DFT results

With r2SCAN+D4, we obtain for brownmillerite-type Ca2Fe2O5 a shear modulus (isotropic average) of 58.9 GPa, a polycrystalline Young's modulus E of 155 GPa, an isotropic Poisson ratio ν of 0.315, an elastic constant C11 of 211 GPa, an elastic constant C12 of 96.6 GPa and an elastic constant C13 of 98.3 GPa.
Calculations on Bi2MnTe4 in No. 166 with r2SCAN0 yield a shear modulus (isotropic average) of 14.5 GPa, a polycrystalline Young's modulus E of 36.1 GPa, an isotropic Poisson ratio ν of 0.243, an elastic constant C11 of 68.4 GPa, an elastic constant C12 of 22.2 GPa and an elastic constant C13 of 10.8 GPa.
Calculations on gillespite I (BaFeSi4O10) with r2SCAN+D4 yield a shear modulus (isotropic average) of 28.5 GPa, a polycrystalline Young's modulus E of 77.6 GPa, an isotropic Poisson ratio ν of 0.359, an elastic constant C11 of 164 GPa, an elastic constant C12 of 103 GPa and an elastic constant C13 of 63.1 GPa.
With AM05, we obtain for hcp Zn a shear modulus (isotropic average) of 47.5 GPa, a polycrystalline Young's modulus E of 119 GPa, an isotropic Poisson ratio ν of 0.258, an elastic constant C11 of 209 GPa and an elastic constant C12 of 54.1 GPa. Measurements on Zn (P63/mmc) find a shear modulus of 36 GPa (hcp, polycrystal), a Young's modulus of 94 GPa (hexagonal, 298 K), a Poisson's ratio of 0.25 (rolled), a C11 of 161 GPa (hcp, single crystal, 298 K) and a C12 of 34.2 GPa (single crystal, 298 K, adiabatic).
Calculations on spinel ZnGa2O4 with BEEF-vdW yield a shear modulus (isotropic average) of 76.7 GPa, a polycrystalline Young's modulus E of 199 GPa, an isotropic Poisson ratio ν of 0.294, an elastic constant C11 of 224 GPa, an elastic constant C12 of 130 GPa and an elastic constant C13 of 130 GPa. In the lab, it shows a Young's modulus of 227 GPa (polycrystal).
With rev-vdW-DF2, we obtain for K2Zn(CN)4 in No. 227 a shear modulus (isotropic average) of 3.84 GPa, a polycrystalline Young's modulus E of 10.8 GPa, an isotropic Poisson ratio ν of 0.405, an elastic constant C11 of 26.1 GPa, an elastic constant C12 of 15.3 GPa and an elastic constant C13 of 15.3 GPa.
With AM05, we obtain for CsCl-type CsBr a shear modulus (isotropic average) of 6.90 GPa, a polycrystalline Young's modulus E of 17.4 GPa, an isotropic Poisson ratio ν of 0.258, an elastic constant C11 of 27.0 GPa, an elastic constant C12 of 4.5 GPa and an elastic constant C13 of 4.5 GPa. Experiment gives CsBr (Pm-3m) a shear modulus of 8.6 GPa, a Young's modulus of 22.2 GPa (polycrystal, 300 K, Hill average computed from single-crystal elastic constants), a Poisson's ratio of 0.259 (CsCl structure, 300 K, Hill average of single-crystal constants, ultrasonic pulse), a C11 of 30.7 GPa (CsCl type, single crystal, 298 K) and a C12 of 8.4 GPa (CsCl type, single crystal, 298 K).
Calculations on LiGaO2 in No. 33 with r2SCAN+D3 yield a shear modulus (isotropic average) of 50.5 GPa, a polycrystalline Young's modulus E of 129 GPa, an isotropic Poisson ratio ν of 0.282, an elastic constant C11 of 185 GPa, an elastic constant C12 of 76.9 GPa and an elastic constant C13 of 60.0 GPa.
Calculations on AlN with HSE06 yield a shear modulus (isotropic average) of 131 GPa, a polycrystalline Young's modulus E of 326 GPa, an isotropic Poisson ratio ν of 0.244, an elastic constant C11 of 408 GPa, an elastic constant C12 of 141 GPa and an elastic constant C13 of 110 GPa. Measurements on it find a shear modulus of 137 GPa (ceramic, 298 K, hot-pressed), a Young's modulus of 308 GPa (ceramic, 298 K, dense), a Poisson's ratio of 0.24 (ceramic), a C11 of 410 GPa, a C12 of 149 GPa and a C13 of 99 GPa (wurtzite, 298 K).
Calculations on chalcopyrite CuGaSe2 in I-42d with revTPSS yield a shear modulus (isotropic average) of 28.0 GPa, a polycrystalline Young's modulus E of 73.8 GPa, an isotropic Poisson ratio ν of 0.316, an elastic constant C11 of 90.0 GPa, an elastic constant C12 of 55.2 GPa and an elastic constant C13 of 55.4 GPa.
Calculations on rutile MgF2 in P42/mnm with B3LYP yield a shear modulus (isotropic average) of 54.0 GPa, a polycrystalline Young's modulus E of 137 GPa, an isotropic Poisson ratio ν of 0.269, an elastic constant C11 of 138 GPa, an elastic constant C12 of 85.5 GPa and an elastic constant C13 of 61.2 GPa. As measured, it has a shear modulus of 54.7 GPa (298 K, ultrasonic pulse superposition), a Young's modulus of 115 GPa, a Poisson's ratio of 0.27 (polycrystal, hot pressed), a C11 of 140.2 GPa (sellaite, single crystal), a C12 of 90.03 GPa (single crystal, 300 K) and a C13 of 62 GPa (single crystal).
Calculations on orthorhombic perovskite NaMnF3 with r2SCAN yield a shear modulus (isotropic average) of 28.3 GPa, a polycrystalline Young's modulus E of 74.5 GPa, an isotropic Poisson ratio ν of 0.315, an elastic constant C11 of 126 GPa, an elastic constant C12 of 44.7 GPa and an elastic constant C13 of 55.6 GPa.
Calculations on CsSCN in No. 62 with rVV10 yield a shear modulus (isotropic average) of 5.72 GPa, a polycrystalline Young's modulus E of 15.5 GPa, an isotropic Poisson ratio ν of 0.356, an elastic constant C11 of 23.2 GPa, an elastic constant C12 of 9.7 GPa and an elastic constant C13 of 20.0 GPa.
With HSE06, we obtain for cubic BaTiO3 a shear modulus (isotropic average) of 122 GPa, a polycrystalline Young's modulus E of 300 GPa, an isotropic Poisson ratio ν of 0.231, an elastic constant C11 of 321 GPa, an elastic constant C12 of 118 GPa and an elastic constant C13 of 118 GPa. As measured, BaTiO3 (Pm-3m) has a Young's modulus of 120 GPa (cubic, ceramic, above Tc), a C11 of 214 GPa (cubic) and a C12 of 140 GPa (cubic). As measured, BaTiO3 (P4mm) has a shear modulus of 38 GPa (ceramic, 298 K, about 99% dense, ultrasonic) and a Poisson's ratio of 0.3 (ceramic, approximate value).
Calculations on pyrite CoS2 with HSEsol yield a shear modulus (isotropic average) of 86.2 GPa, a polycrystalline Young's modulus E of 203 GPa and an isotropic Poisson ratio ν of 0.175.
With r2SCAN0, we obtain for ferroelectric NaNO2 a shear modulus (isotropic average) of 13.9 GPa, a polycrystalline Young's modulus E of 36.3 GPa, an isotropic Poisson ratio ν of 0.307, an elastic constant C11 of 38.6 GPa, an elastic constant C12 of 24.8 GPa and an elastic constant C13 of 11.9 GPa.
With PBE, we obtain for neighborite (NaMgF3) a shear modulus (isotropic average) of 40.9 GPa, a polycrystalline Young's modulus E of 102 GPa, an isotropic Poisson ratio ν of 0.248, an elastic constant C11 of 127 GPa, an elastic constant C12 of 39.3 GPa and an elastic constant C13 of 44.9 GPa. In the lab, it shows a shear modulus of 46.7 GPa (single crystal, Brillouin spectroscopy).
Calculations on scheelite-type HfGeO4 with r2SCANh yield a shear modulus (isotropic average) of 108 GPa, a polycrystalline Young's modulus E of 284 GPa, an isotropic Poisson ratio ν of 0.307, an elastic constant C11 of 456 GPa, an elastic constant C12 of 188 GPa and an elastic constant C13 of 148 GPa.
With PBE0, we obtain for xenotime-type LuPO4 a shear modulus (isotropic average) of 72.9 GPa, a polycrystalline Young's modulus E of 189 GPa, an isotropic Poisson ratio ν of 0.296, an elastic constant C11 of 284 GPa, an elastic constant C12 of 30.5 GPa and an elastic constant C13 of 103 GPa. Experimentally, it has a shear modulus of 73.3 GPa (Hill average of elastic constants measured by Brillouin scattering), a Young's modulus of 192.1 GPa (Hill average of elastic constants measured by Brillouin scattering), a Poisson's ratio of 0.31 (Hill average of elastic constants measured by Brillouin scattering), a C11 of 320 GPa (Brillouin scattering), a C12 of 36 GPa (Brillouin scattering) and a C13 of 115 GPa (Brillouin scattering).
Calculations on half-Heusler HfCoSb with r2SCAN+rVV10 yield a shear modulus (isotropic average) of 93.9 GPa, a polycrystalline Young's modulus E of 235 GPa, an isotropic Poisson ratio ν of 0.251, an elastic constant C11 of 310 GPa, an elastic constant C12 of 81.4 GPa and an elastic constant C13 of 81.4 GPa. As measured, it has a Young's modulus of 192 GPa (half-Heusler, polycrystal, PEM).
Calculations on thiospinel ZnCr2S4 with HSE06 yield a shear modulus (isotropic average) of 46.8 GPa, a polycrystalline Young's modulus E of 121 GPa, an isotropic Poisson ratio ν of 0.289, an elastic constant C11 of 144 GPa, an elastic constant C12 of 71.6 GPa and an elastic constant C13 of 71.6 GPa.
With MS2, we obtain for Tl in No. 194 a shear modulus (isotropic average) of 6.70 GPa, a polycrystalline Young's modulus E of 19.0 GPa, an isotropic Poisson ratio ν of 0.416, an elastic constant C11 of 43.5 GPa, an elastic constant C12 of 35.7 GPa and an elastic constant C13 of 30.4 GPa. When Tl (P63/mmc) is measured, the shear modulus is 2.8 GPa (hexagonal), the Young's modulus is 8 GPa (hcp), the Poisson's ratio is 0.45 (polycrystal, 295 K), the C11 is 40.8 GPa (single crystal, 300 K, ultrasonic pulse-echo), the C12 is 35.4 GPa (hexagonal, single crystal, 298 K, adiabatic) and the C13 is 29 GPa (single crystal, 300 K, ultrasonic pulse-echo).
Calculations on Bi4Ge3O12 in No. 220 with HSE06+D3 yield a shear modulus (isotropic average) of 48.0 GPa, a polycrystalline Young's modulus E of 115 GPa, an isotropic Poisson ratio ν of 0.192, an elastic constant C11 of 130 GPa, an elastic constant C12 of 28.0 GPa and an elastic constant C13 of 28.0 GPa. Measurements on Bi4Ge3O12 (I-43d) find a C11 of 115.8 GPa (single crystal, 298 K) and a C12 of 27 GPa (single crystal, 298 K).
Calculations on bcc V with rev-vdW-DF2 yield a shear modulus (isotropic average) of 27.6 GPa, a polycrystalline Young's modulus E of 78.8 GPa, an isotropic Poisson ratio ν of 0.431, an elastic constant C11 of 274 GPa, an elastic constant C12 of 147 GPa and an elastic constant C13 of 147 GPa. In the lab, it shows a shear modulus of 47 GPa (bcc), a Young's modulus of 127.6 GPa (isotropic mean value), a Poisson's ratio of 0.35 (bcc, commercial purity), a C11 of 228.7 GPa (bcc, 298 K) and a C12 of 119 GPa (single crystal, 300 K).
Calculations on rock-salt CrN in Fm-3m with r2SCAN+rVV10 yield a shear modulus (isotropic average) of 196 GPa, a polycrystalline Young's modulus E of 475 GPa, an isotropic Poisson ratio ν of 0.211, an elastic constant C11 of 627 GPa, an elastic constant C12 of 97.1 GPa and an elastic constant C13 of 97.1 GPa. In the lab, CrN (Fm-3m) shows a Young's modulus of 400 GPa (B1-NaCl). In the lab, CrN (Fm-3m) shows a Poisson's ratio of 0.22 (film) and a C11 of 540 GPa (film, X-ray diffraction strain analysis of a polycrystalline coating).
With optB86b-vdW, we obtain for post-perovskite CaPtO3 a shear modulus (isotropic average) of 75.1 GPa, a polycrystalline Young's modulus E of 195 GPa, an isotropic Poisson ratio ν of 0.298, an elastic constant C11 of 347 GPa, an elastic constant C12 of 97.4 GPa and an elastic constant C13 of 66.9 GPa.
With PBEsol, we obtain for AlO(OH) in No. 31 a shear modulus (isotropic average) of 147 GPa, a polycrystalline Young's modulus E of 346 GPa, an isotropic Poisson ratio ν of 0.175, an elastic constant C11 of 412 GPa, an elastic constant C12 of 76.3 GPa and an elastic constant C13 of 94.0 GPa. In the lab, it shows a shear modulus of 145.2 GPa (single crystal, Brillouin scattering).
Calculations on C15 CaAl2 in No. 227 with r2SCAN yield a shear modulus (isotropic average) of 46.0 GPa, a polycrystalline Young's modulus E of 111 GPa, an isotropic Poisson ratio ν of 0.202, an elastic constant C11 of 125 GPa, an elastic constant C12 of 30.3 GPa and an elastic constant C13 of 30.3 GPa. Experiment gives it a Young's modulus of 85.5 GPa (nanoindentation) and a C11 of 97 GPa.